Compound & Symmetry & Case & experimental value & Theory & Remark & Result \\
\hline
monoclinic TbHo$_{3}$S$_{6}$ & #11 & Zr$_{Tb}$ center & - & r2SCAN with HSE06 band edges & further charges may be stable & photoluminescence linewidth at 300 K for recombination of a valence-band hole with the defect in charge state 0 0.31 eV \\
rhombohedral Sr$_{2}$MgRuO$_{6}$ & #148 & - & - & r²SCAN & - & magnetization 0.19 T; spin polarization at the Fermi level 100 % \\
Sr4AsPBr2 & P2/m & - & - & r2SCAN+rVV10 & - & specific isochoric heat capacity c$_{v}$ at T = 298 K 0.313 J/(g K) \\
Ca2NiWO6 & P21/c & - & ordered moment 1.94 μB (for Ni, at 10 K, by neutron diffraction, on a powder) & r2SCAN+U & - & max. atomic moment 1.71 Bohr magnetons; magnetization 0.00 T; E(lowest non-FM order) − E(FM) -10 meV per magnetic atom \\